Calculated properties

tetragonal Ta2HfC3 (I4/mmm) was studied in DFT-r2SCAN (remark: without LO-TO splitting), where its highest Γ-point phonon frequency equals 650 cm⁻¹. orthorhombic LiAuSe (Cmcm) was studied in DFT-HSE06 (remark: without LO-TO splitting), where its highest Γ-point phonon frequency equals 350 cm⁻¹. Within DFT-r2SCAN, orthorhombic BiScMoO6 (Pca2_1) (remark: without LO-TO splitting) is found to have a highest Γ-point phonon frequency of 913 cm⁻¹. Experimentally, MgF2 (P42/mnm) has a highest zone-centre phonon of 511.2 cm⁻¹ (rutile, single crystal, 300 K, Raman spectroscopy). rutile MgF2 (P42/mnm) was studied in DFT-PBEsol (remark: without LO-TO splitting), where its highest Γ-point phonon frequency equals 507 cm⁻¹.